[HSE06] C26H32N2O2 (No. 1): calculated band gap = 3.25 eV
[HSE06] LiNbO5Ti (No. 36): calculated band gap = 4.39 eV
[PBEsol] alpha-BeO4S: calculated band gap = 7.00 eV
[rev-vdW-DF2] spinel FeO4V2: calculated band gap = 0.00 eV
[GW (G0W0 from r2SCAN)] IrO6Y3 (No. 148): calculated band gap = 4.05 eV
[r2SCAN+U] MgCoF6 (P-31c): calculated band gap = 1.92 eV
[HSE06] C28H18N6O10Zn2 (No. 2): calculated band gap = 3.24 eV
[HSEsol] SrCa2Au (P4mm): calculated band gap = 0.00 eV
[TPSSh] Mg2AgAuIn2Te6 (P1): calculated band gap = 0.86 eV
[HSE06] 2H-SSeW: calculated band gap = 0.00 eV; vs measured: SSeW (P3m1): optical gap 1.89 eV (film, 1 layer, 4 K, reflectance contrast and photoluminescence)
[r2SCAN+rVV10] BrNdO3Te (No. 129) (remark: 4f levels left out): calculated band gap = 0.59 eV
[HSE06] Mo3W4 (No. 160), (11-20) surface, 4.4 Å film: calculated band gap = 0.00 eV
[r2SCAN] Ba3In2Ir (No. 15): calculated band gap = 0.00 eV
[HSE06+D3] GeSe2 (P-3m1): calculated band gap = 0.31 eV; vs measured: GeSe2 (amorphous): optical gap 2.1 eV (298 K)
[DD-RSH-CAM with spin-orbit coupling] Be3S2Te (No. 36): calculated band gap = 4.08 eV
[DD-RSH-CAM with spin-orbit coupling] HgMgTe2 (No. 160): calculated band gap = 1.05 eV
[evGW0@r2SCAN] B1 NY: calculated band gap = 0.89 eV; vs measured: band gap 1.5 eV
[HSE06] C2NdPa (No. 166) (remark: 4f levels left out): calculated band gap = 0.00 eV
[LDA+U] Ba3FeO9Sn2 (No. 164), at 5 GPa: calculated band gap = 0.00 eV
[HSE06] AuGaMg6 (No. 139), (1 0 0) surface, 7.4 Å film: calculated band gap = 0.00 eV
[HSE06] Ba6Ga4O15Sc2 (No. 13): calculated band gap = 5.14 eV
[rVV10] S2Se4TaTi2 (No. 8), on the lattice of TaSn2S2Se4: calculated band gap = 0.00 eV
[HSE06] GdIrZn4 (No. 216): calculated band gap = 0.96 eV
[r2SCAN] Mo4Ti4V3 (No. 12): calculated band gap = 0.00 eV